r2SCAN meta-GGA predicts that AuGaSn (F-43m) has an incompressibility of 79 GPa.

r2SCAN meta-GGA gives triclinic In3O7Ta (P-1) an incompressibility of 168 GPa.

r2SCAN meta-GGA predicts that kotulskite (PdTe) has an incompressibility of 105 GPa.

r2SCAN meta-GGA gives orthorhombic AlGe (Cmc21) an incompressibility of 67 GPa.

r²SCAN+rVV10 gives Ca3Mg2Se5 (I-4) an incompressibility of 58 GPa.

r2SCAN meta-GGA gives Y2Ir4GaSi3 (P-4m2) an incompressibility of 187 GPa.

r2SCAN meta-GGA predicts that rhombohedral CoIrLiSi (R-3m) (2 + 2 superlattice) has an incompressibility of 217 GPa.

PET-OMAD-S (machine-learned potential) predicts that rhombohedral AlGaIn3Sb5 (R3m) has an incompressibility of 46 GPa.

r2SCAN meta-GGA predicts that tetragonal Ca2Ga3GePd4 (P-4m2) has an incompressibility of 78 GPa.

r2SCAN meta-GGA predicts that tetragonal CuRh4Ti3 (P4/mmm) has an incompressibility of 208 GPa.

MACE-MPA-0 (machine-learned potential) gives Co2ZrSiGe (Cmmm) (1 + 1 superlattice) an incompressibility of 187 GPa.

SevenNet-l3i5 (machine-learned potential) predicts that RuCo2PdNi4 (P-4m2) has an incompressibility of 217 GPa.

r²SCAN+D4 gives triclinic C18F10S2 (P-1) an incompressibility of 13 GPa.

HSE06 hybrid DFT gives RhPdIn2 (P4/mmm) (started as P4/mmm (form 1)) an incompressibility of 150 GPa.

HSE06 hybrid DFT predicts that cubic SrRuO3 (Pm-3m) has an incompressibility of 201 GPa. Experimentally, SrRuO3 (orthorhombic perovskite, Pnma) has a bulk modulus of 192 GPa (powder, 300 K, high-pressure XRD equation of state).

r2SCAN meta-GGA predicts that YRhSn (P-62m) has an incompressibility of 116 GPa.

MACE-MPA-0 (machine-learned potential) predicts that DyInCu3Au (R3m) has an incompressibility of 100 GPa.

r2SCAN meta-GGA gives orthorhombic CaLaPd2 (Pmc21) an incompressibility of 64 GPa.

r2SCAN meta-GGA gives cubic Ga3Ni3Zn (Ia-3d) an incompressibility of 152 GPa.

r²SCAN+rVV10 predicts that monoclinic AgAuSe3Si (Cc) has an incompressibility of 42 GPa.

PET-OMat-S (machine-learned potential) gives ZrTaNb2N4 (P4mm) an incompressibility of 281 GPa.

rVV10 gives tetragonal Bi3Br4LuO4 (I4mm) an incompressibility of 42 GPa.

r2SCAN meta-GGA gives hexagonal Nb2SiSn2Zr3 (P63/mmc) an incompressibility of 136 GPa.

r2SCAN meta-GGA predicts that tetragonal Cu9Sn4Sr (I4/mcm) has an incompressibility of 103 GPa.

DFT (PBEsol) gives orthorhombic NiO2Zn (Pmmm) an incompressibility of 204 GPa.

r2SCAN meta-GGA gives monoclinic Au3BiO6 (C2/m) an incompressibility of 106 GPa.

r2SCAN meta-GGA gives rhombohedral Cr2S3 (R-3c) an incompressibility of 106 GPa.

r2SCAN meta-GGA gives Li2CaZn4 (I4/mmm) an incompressibility of 47 GPa.

r2SCAN meta-GGA gives Sc4PdZn3 (P4/mmm) an incompressibility of 90 GPa.

r2SCAN meta-GGA predicts that Lu2Ni2In (Cmmm) has an incompressibility of 92 GPa.

r2SCAN meta-GGA gives Zr6ZnO (P-1) an incompressibility of 112 GPa.

r²SCAN+U+rVV10 gives Cs2CoCl4 (Pnma) an incompressibility of 16 GPa. Experimentally, it has a bulk modulus of 17 GPa.